DFT results

Formula	Space group	Case	Theory	Remark	Result	experiment
Cu2CdO4	I41/a	electrons	HSE06+SOC	-	peak relaxation-time-normalized power factor at room temperature 6.3 ×10¹⁰ W/(m K² s); peak relaxation-time-normalized power factor at 600 K 16 ×10¹⁰ W/(m K² s); peak relaxation-time-normalized power factor at 900 K 25 ×10¹⁰ W/(m K² s)	-
LaYMg<sub>6</sub> intermetallic	R-3m, rhombohedral	-	DFT (r2SCAN)	-	compression modulus 40 GPa	-
Fe5Co4Ge	Cmmm	(151) surface	DFT (r2SCAN)	-	vacuum work function 4.82 eV	-
V<sub>5</sub>Ni intermetallic	P2/m, monoclinic	+0.5% biaxial strain in the (001) plane	PET-OMat-S (machine-learned potential)	-	softest optical mode frequency at q = 0 (negative if unstable) 145.6 cm-1	-
CdHgMn2S4	I-42m	-	DFT (r2SCAN)	-	density 4.796 g/cm^3; average distance from each atom to its closest neighbor 2.463 Å; a 5.768 Å; c 11.47 Å; average Mn-site bond length (4 nearest neighbors) 2.432 Å	-
strontium zinc oxide SrZnO<sub>2</sub>	Pnma, orthorhombic	-	hybrid DFT (HSE06)	-	calculated minimum direct band gap 3.85 eV; calculated energy gap including spin-orbit interaction 3.85 eV; density 5.57 g/cm^3; decomposition energy (negative if stable) 0 meV atom⁻¹	SrZnO2 (Pnma): band gap = 3.95 eV (nanostructure, optical absorption edge)
sodium titanium fluoride NaTi<sub>3</sub>F<sub>10</sub>	Fdd2, orthorhombic	-	r2SCAN+U	-	magnetic polarization J 0.17 T	-
manganese iron oxide MnFeO<sub>3</sub>	Ibca, orthorhombic	-	r2SCAN+U	-	density 5.00 g/cm^3; decomposition energy (negative if stable) 17 meV atom⁻¹	MnFeO3 (bixbyite, Ia-3): density = 4.945 g/cm³
junction between Ga<sub>0.4375</sub>Al<sub>0.5625</sub>N and Ga<sub>0.6875</sub>Al<sub>0.3125</sub>N, coherently strained to (0001)-oriented AlN	-	-	HSE06+SOC	this method failed a lab check: barrier for holes	valence band lineup (Ga0.4375Al0.5625N measured from Ga0.6875Al0.3125N) -0.234 eV	-
NiPtSi2	P21/m	dilute P solute	DFT (r2SCAN)	it replaces Si; with a chemical potential of -0.37 eV for the replaced atom	impurity solution energy relative to its pure element 0.09 eV	-
Rb4La3USe8	R-3m	-	r2SCAN+rVV10	-	formation energy -1.97 eV per atom	-
Ca<sub>2</sub>GaAl intermetallic	Cmcm, orthorhombic	-	DFT (r2SCAN)	-	formation energy -0.41 eV per atom	-
Au<sub>4</sub>Cu intermetallic	I4/mmm, tetragonal	-	DFT (r2SCAN)	without LO-TO splitting	highest phonon wavenumber at q = 0 (without LO–TO splitting) 191 cm-1	-
Nb<sub>4</sub>Mo<sub>3</sub>Ru intermetallic	Pmmm, orthorhombic	(011) facet, terminated by half a layer of NbRu over NbMo	DFT (r2SCAN)	-	vacuum work function 3.64 eV	-
Ta2Rh3Pt3	Pmmm	-	DFT (r2SCAN)	-	elastic constant C<sub>11</sub> 433 GPa; elastic constant C<sub>12</sub> 217 GPa; elastic constant C<sub>13</sub> 217 GPa; elastic constant C<sub>22</sub> 432 GPa; elastic constant C<sub>23</sub> 218 GPa; elastic constant C<sub>33</sub> 429 GPa	-
cesium uranium neptunium selenide Cs<sub>2</sub>UNp<sub>2</sub>Se<sub>6</sub>	C2/m, monoclinic	-	r2SCAN+rVV10	-	energy above the convex hull 0.0 meV atom⁻¹; atomization energy per atom 4.79 eV per atom; density 6.07 g/cm^3; formation energy E<sub>f</sub> calculated with spin–orbit coupling (SOC) -1.700 eV per atom	-
Ho<sub>3</sub>ONSe<sub>2</sub>	C2/m, monoclinic	-	DFT (r2SCAN)	-	electron effective mass along b 0.39 m_e; conduction-band effective mass at 21° from [10−1] 3.4 m_e; conduction-band effective mass at 5° from [101] 5.3 m_e	-
h-BN	-	H-vacancy pair (H<sub>i</sub>–v<sub>B</sub>)	hybrid DFT (HSE06)	v_B can rearrange into a lower defect	binding energy E<sub>b</sub> ((v<sub>B</sub>-H<sub>i</sub>)<sup>0</sup> formed from v<sub>B</sub><sup>-1</sup> + H<sub>i</sub><sup>+1</sup>, positive if bound) 3.50 eV; binding energy E<sub>b</sub> ((v<sub>B</sub>-H<sub>i</sub>)<sup>-1</sup> formed from v<sub>B</sub><sup>-1</sup> + H<sub>i</sub><sup>0</sup>, positive if bound) 5.42 eV; binding energy E<sub>b</sub> ((v<sub>B</sub>-H<sub>i</sub>)<sup>-2</sup> formed from v<sub>B</sub><sup>-1</sup> + H<sub>i</sub><sup>-1</sup>, positive if bound) 4.26 eV	-
potassium lithium zinc fluoride KLi<sub>4</sub>Zn<sub>3</sub>F<sub>12</sub>	Im-3, cubic	-	DFT (r2SCAN)	-	formation energy -2.71 eV per atom	-
C11H6O4	P-1	-	r2SCAN+rVV10	-	elastic constant C<sub>24</sub> 2.6 GPa; elastic constant C<sub>25</sub> -1.7 GPa; elastic constant C<sub>26</sub> 1.0 GPa; elastic constant C<sub>34</sub> -8.7 GPa; elastic constant C<sub>35</sub> -3.5 GPa; elastic constant C<sub>36</sub> 1.3 GPa	-
Pt<sub>7</sub>Ni intermetallic	Fm-3m, cubic	+1% biaxial strain in the (001) plane	PBEsol+DMFT	-	largest long-lived d-shell local moment in the paramagnetic state 0.806 μ_B; highest instantaneous on-site magnetic moment of the d electrons 1.058 μ_B	-
La4Hf3ZrGe4	C2/m	-	hybrid DFT (HSE06)	-	electronic density of states near the Fermi level (within about 0.4 eV) 0.980 states/eV per atom; LaZrGe–LaHfGe mixing energy (I4/mmm endmembers as reference) -0.348 meV atom⁻¹	-
neodymium nickel manganese oxide Nd<sub>2</sub>NiMnO<sub>6</sub>	P2<sub>1</sub>/c, monoclinic	-	hybrid DFT (HSE06)	4f moments left out	magnitude of the largest Mn magnetic moment within atomic spheres 2.72 μ_B; magnitude of the largest Ni magnetic moment within atomic spheres 1.67 μ_B	-
MgAg<sub>2</sub>Zn intermetallic	Fm-3m, cubic	-	DFT (r2SCAN)	-	average on-site force constant of Mg 79 N/m; average on-site force constant of Ag 62 N/m; average on-site force constant of Zn 60 N/m	-